Calculations on a neutral vacancy on the Ga sublattice (V<sub>Ga</sub>) (site 2 of 2) in Ga<sub>2</sub>O<sub>3</sub> (Ia-3) (cell size N<sub>atoms</sub> = 40) with r²SCAN yield an avg. 1NN radial relaxation around the defect (+ outward, − inward) of 0.177 Å and a maximum atomic displacement in the host lattice of 0.196 Å. Calculations on amorphous Si92La8 oxide with a learned potential yield a specific mass of 2.497 g cm⁻³, an atomic number density of 65.123 atoms/nm³ and an average coordination number of the cations of 4.153. Calculations on okayamalite (Ca<sub>2</sub>SiB<sub>2</sub>O<sub>7</sub>) with r²SCAN (remark: signs depend on the cell's orientation) yield a Pockels coefficient r<sub>41</sub> of -0.41 pm/V and a Pockels coefficient r<sub>63</sub> of -0.29 pm/V. With PBEsol, we obtain for LuPd<sub>2</sub>Ag (P4/mmm) an atomic volume of 16.8 Å^3/atom. Calculations on Y3Pd2Al7 (R-3m) with mBEEF yield a density of electronic states g(E) within roughly 0.4 eV on either side of the Fermi level of 0.442 states/eV per atom. Calculations on Zr<sub>2</sub>Ti<sub>3</sub>Nb<sub>2</sub> (C2/m) with r²SCAN yield a net magnetization of 0.13 T and a degree of spin polarisation at the Fermi energy of 13 %. With HSE06, with r²SCAN's spin-orbit correction, we obtain for PbMgO<sub>3</sub> (R3c) (light: lamp, lifetime: 1, gap: HSE06, bands: semilocal) a theoretical bandgap of the PV cell absorber of 2.07 eV. Calculations on tetragonal LiMnO<sub>2</sub> (I4<sub>1</sub>/amd) with r²SCAN+U yield a Mn quadrupolar coupling magnitude of 12.7 MHz, a highest-frequency Mn NQR line of 3.69 MHz, a main component V<sub>zz</sub> of the EFG tensor at O of -2.64 ×10²¹ V/m², an asymmetry parameter η of the O EFG tensor of 0.82, an O quadrupolar coupling magnitude of 1.63 MHz and a highest-frequency O NQR line of 0.445 MHz. With r²SCAN, we obtain for Cu<sub>5</sub>Si<sub>2</sub>S<sub>7</sub> (Cc) a lightness (L*) of 52, a CIELAB a* (+ red, − green) of 3, a b* coordinate in CIELAB colour space of -10 and a C*<sub>ab</sub> of 10. With r²SCAN, we obtain for Sr2Pd3AuSi4 (P-4m2) a lightness (L*) of 78, a CIELAB a* (+ red, − green) of 2, a b* coordinate in CIELAB colour space of 14 and a C*<sub>ab</sub> of 14. With r²SCAN, we obtain for Ag<sub>2</sub>MoI<sub>4</sub>O<sub>14</sub> (C2/c) a formation enthalpy of -0.66 eV atom⁻¹. With r²SCAN with HSE06 band edges, we obtain for vanadium incorporated on the Cu sublattice in CuPdSbS<sub>3</sub> (P2<sub>1</sub>2<sub>1</sub>2<sub>1</sub>) (remark: further charges may be stable) an emission FWHM at 300 K for hole capture in charge state +1 of 0.22 eV. Calculations on 1T-ZrS<sub>2</sub> (P-3m1) with r²SCAN+rVV10 shifted to the HSE06 gap yield a theoretical absorption onset relative to the band gap of 0.83 eV, an E<sub>onset</sub> (direct absorption, α = 10/μm) of 2.59 eV, a 589 nm absorption coefficient due to k-conserving transitions of 0.00 per μm and a limiting efficiency of a 0.5-micrometre-thick solar cell based on the direct absorption spectrum of 7.9 %. With r²SCAN+rVV10, we obtain for Mo(110) on Mo2N(100) (anti-anatase structure) an ideal work of separation (W<sub>sep</sub>) of 4.50 J/m2, a metal–substrate work of adhesion W<sub>a</sub> (not exceeding 2σ_metal) of 4.50 J/m2, a θ<sub>c</sub> of 70.5 degrees and an interface spacing of 2.22 Å. With HSE06+D3, we obtain for C<sub>14</sub>H<sub>8</sub>Fe<sub>2</sub>N<sub>6</sub>O<sub>4</sub>S<sub>4</sub> (P-1) (at 2 gigapascals) a unit cell dimension a of 7.639 Å, a b-axis length of 8.154 Å, a c of 8.466 Å, a volumetric mass density of 2.122 g cm⁻³, an average distance from each atom to its closest neighbor of 1.258 Å and a shortest Fe nearest-neighbour distance of 1.739 Å. When C14H8Fe2N6O4S4 (P-1) is measured, a = 7.395, b = 8.274, c = 9.153 Å (single crystal, 273 K, single-crystal X-ray diffraction, on the paper's own axes). Calculations on MgIn<sub>4</sub>Bi (Cmcm) with r²SCAN yield a 5s orbital population per In atom (occupied states) of 1.3, an In 5s-band center vs. E<sub>F</sub> (occupied states) of -4.95 eV, a 5p orbital population per In atom (occupied states) of 2.0, an In 5p-band center vs. E<sub>F</sub> (occupied states) of -3.28 eV, a 6s orbital population per Bi atom (occupied states) of 1.8 and a Bi 6s-band center vs. E<sub>F</sub> (occupied states) of -10.69 eV.